Computed values

formula; symmetry; system; theory; result; observed
tetragonal zirconium rhenium antimonide Zr₁₀ReSb₅; I422; -; DFT-r2SCAN; formation enthalpy -0.71 eV per atom; -
monoclinic TlHgAu(CN)₃; C2/m; -; r2SCAN+rVV10; formation enthalpy 0.36 eV per atom; -
Li2CrO4; R3; -; DFT-PBE; "calculated density 1.85 g/cm^3; energy relative to the most stable decomposition products 35 meV per atom; E_coh per atom 4.87 eV per atom"; Li2CrO4 (phenacite structure, R-3): density = 2.426 g/cm³
CsHg3Cl5; I4mm; -; r2SCAN+rVV10; formation enthalpy -1.12 eV per atom; -
CaY3Pd4; Im-3m; -; DFT-PBEsol; "calculated density 7.35 g/cm^3; electronic DOS g(E_F) 0.54 per eV per atom"; -
orthorhombic Rb₂NaAlBi₂ intermetallic; Ibam; -; r2SCAN+rVV10, at 0 K, by one route; spontaneous electric polarisation (P_s) 0.0 μC cm⁻²; -
triclinic calcium cerium bismuth oxide CaCeBi₂O₆; P-1; element: O, temperature: 1200, vacancies: 2; PET-OMat corrected by r2SCAN, by classical dynamics; "log10 O self-diffusivity (or upper limit) in MD simulations with a DFT-corrected force field at T = 1200 K and 2% O-site vacancy concentration -6.32 cm²/s; log O-ion conductivity (or upper bound) at 1200 K with 2% O vacancies -0.82 log₁₀ of S/cm"; -
LiNiBe5; P-6m2; -; DFT-r2SCAN; "rigidity modulus 104 GPa; E 239 GPa"; -
cubic manganese chromium oxide MnCr₂O₄; Fd-3m; -; DFT-r2SCAN; net spin moment 0.29 μB/atom; saturation moment per atom = 0.1714 μB (net low-temperature moment based on neutron diffraction)
orthorhombic potassium magnesium molybdenum fluoride KMgMoF₆; Pmma; -; DFT-r2SCAN; "maximum magnetic moment on an individual atom 1.66 μB; saturation magnetization 0.00 T; energy gain of the FM state over the most stable alternative spin configuration -113 meV per magnetic atom"; -
CsGa7; R-3m; -; DFT-PBE; net spin moment 0.00 μB/atom; -
cubic magnesium lead sulfide Mg₃PbS₄; Pm-3m; -; LAK; average volume per atom 20.9 Å3/atom; -
rhombohedral gallium aluminum nitride GaAlN₂; R3m; -; MS2; average volume per atom 10.8 Å3/atom; -
monoclinic FeAlO₂(OH)₂; Cc; -; r2SCAN+U; net spin moment 0.00 μB/atom; -
hexagonal scandium titanium sulfide ScTi₄S₅; P-6m2; -; DFT-r2SCAN; average volume per atom 15.5 Å3/atom; -
tetragonal ZrCu intermetallic; P4/nmm; -; DFT-PBEsol; electrical resistivity at 300 K 16.9 micro-ohm cm; ZrCu (amorphous): resistivity = 178 μΩ cm (metallic glass)
trigonal MgZn₂Se₂Te; P3m1; same cell size and shape as CdZn₂Se₂Te; DFT-PBE; theoretical bandgap energy 0.75 eV; -
cubic beryllium rhodium oxide BeRh₂O₄; Fd-3m; -; DFT-r2SCAN; r2SCAN electronic dielectric constant 6.98; -
cubic cesium palladium chloride Cs₂PdCl₆; Fm-3m; -; HSEsol; average volume per atom 29.7 Å3/atom; -
trigonal lanthanum platinum iodide La₂PtI₂; P-3m1; -; r2SCAN+rVV10; formation enthalpy -1.49 eV per atom; -
rhombohedral sodium yttrium oxide NaYO₂; R-3m; temperature: 300, mass of: Na, mass: 39.1; Boltzmann equation in PET-MAD, on a structure that the potential relaxed and DFT didn't, with Na's mass set to 39.1; "mean phonon thermal conductivity at 300 K from ML-potential Boltzmann transport with mass substitution on one element 7.02 W m-1 K-1; lattice thermal conductivity along the most conductive direction at 300 K from the Boltzmann transport equation (machine-learned potential, atomic mass of one element changed) 8.79 W m-1 K-1; lattice thermal conductivity along the least conductive direction at 300 K (BTE, machine-learned potential, atomic mass of one element changed) 3.47 W m-1 K-1; lattice thermal conductivity anisotropy ratio κ_max/κ_min at 300 K (BTE, machine-learned potential, one element's mass changed) 2.54; MLIP-BTE mean phonon thermal conductivity κ_ph at 300 K with no isotopic disorder and the atomic mass of one element replaced 7.02 W m-1 K-1; average phonon linewidth-to-frequency ratio at 300 K from the Boltzmann transport equation using a machine-learned potential with the mass of one element altered 2.2 %"; -
monoclinic AgSnP₂Se₆; C2; -; optB86b-vdW; "exfoliation energy 21.1 meV Å⁻²; monolayer ionization potential 5.23 eV; areal magnetization of an isolated monolayer 0 μB per nm²; theoretical bandgap difference ΔE_g (isolated layer minus bulk crystal) 0.00 eV; vacuum level offset ΔE_vac between the two sides of an isolated layer 0.00 eV"; -
orthorhombic YFeNi intermetallic; Imma; -; DFT-r2SCAN; "maximum magnetic moment on an individual atom 2.68 μB; saturation magnetization 0.57 T; absolute value of the spin polarization at E_F 31 %; energy gain of the FM state over the most stable alternative spin configuration 23 meV per magnetic atom"; -
NaCl-type SrSe; -; +1.5% strain along [001], no Poisson relaxation; WC; direction-averaged hole mass m_h (harmonic mean) 0.407 m0; -